According to PBE, fluorite-type PtGa$_2$ has an atomic volume of 18.1 Å³/atom. Experiment gives PtGa2 (Fm-3m) a volume of 17.21 Å³/atom (diffraction).
According to r2SCAN, orthorhombic La$_2$NBr$_2$Cl (space group Ibam, #72) has an atomic volume of 26.2 Å³/atom.